With r2SCAN meta-GGA, we obtain for BaAg₂Sn₂ [P4/nmm, No. 129] a resistivity × MFP, worst axis of 26.4 ×10⁻¹⁶ Ω m². With PET-OMAD-S (machine-learned potential), we obtain for Ba₂Al₂O₅ [C2/m, No. 12] a min. optical phonon freq. at Γ (imag. as negative) of 68.24 cm^-1, a directionally averaged lattice thermal conductivity κL at 300 K of 3.193 W/mK and a directionally averaged lattice thermal conductivity at 300 K without isotope scattering of 3.198 W/mK. Calculations on fcc Th with r2SCAN meta-GGA yield an unscreened plasma frequency of 7.3 eV, a ⟨v_F²⟩^(1/2) of 0.73 ×10⁶ m/s, a spin-summed density of states at the Fermi energy of 1.20 per eV per atom, a dimensionless electron–phonon coupling (EPC) strength λ of 0.62, a transport e-ph coupling strength (λtr) of 0.56 and a phonon energy at which the cumulative transport electron-phonon coupling reaches half its total of 8.3 meV. With HSE06 hybrid DFT, we obtain for CaSnO₃ [Pnma, No. 62] an average volume per atom of 12 Å3/atom. In experiments on it, the volume is 12.42 Å³/atom (diffraction). With r2SCAN meta-GGA, we obtain for SnSiO3 [P2/c] (at 600 K) a frequency at 50% cumulative lattice thermal conductivity for 100 nm grains of 48 cm^-1 and a frequency at 90% cumulative lattice thermal conductivity for 100 nm grains of 500 cm^-1. Calculations on LiAg₂AlF₆ [Fm3̄m, No. 225] with r2SCAN meta-GGA yield an effective mass of electrons of 0.49 m_e. With DFT (PBEsol), we obtain for 3R-CuCrO₂ a formation energy of -1.4 eV per atom. When CuCrO2 (R-3m) is measured, the formation enthalpy is -670.8 kJ/mol (delafossite 3R, powder, 298 K, third-law analysis of literature emf data with measured heat capacity). Calculations on LaPt2Zn3 [C2/m] with r2SCAN meta-GGA yield a La 5d orbital occupancy per atom of 2.2, an occupied La 5d band center relative to the Fermi level of -2.68 eV, a La 4f orbital occupancy per atom of 0.2, an occupied La 4f band center relative to the Fermi level of -2.14 eV, a Pt 5d orbital occupancy per atom of 9.2 and an occupied Pt 5d band center relative to the Fermi level of -3.42 eV. With r2SCAN meta-GGA, we obtain for BiCu₃S₃ [P2₁2₁2₁, No. 19] a Bi 6s orbital occupancy per atom of 1.9, a VBM-referenced center of mass of the occupied Bi 6s partial DOS of -11.08 eV, a Bi 6p orbital occupancy per atom of 2.3, a Cu 3d orbital occupancy per atom of 9.7, a VBM-referenced center of mass of the occupied Cu 3d partial DOS of -2.17 eV and a S 3p orbital occupancy per atom of 4.8. Calculations on Al₃Sc(111)/LaAlO₃(101̄0) with r²SCAN+rVV10 (remark: this method failed a lab check: a work of adhesion's change between two substrates) yield an interfacial work of separation of 1.04 J m-2, a min(W_sep, 2γ_metal) of 1.04 J m-2 and a Young's contact angle of 108 degrees. With DFT (PBEsol), we obtain for TaV₃Mo₄ [Pmmm, No. 47] a min. optical phonon freq. at Γ (imag. as negative) of 100.1 cm^-1, an electron-phonon coupling constant λ of 0.305 and a 300 K electron mean free path of 11.70 nm. With r2SCAN meta-GGA, we obtain for Sr₂Mn₂Si₂C [C2/m, No. 12] a d ln μ/d ln V of the magnetic moment μ of 0.78 and a bulk modulus under hydrostatic loading of 63.7 GPa.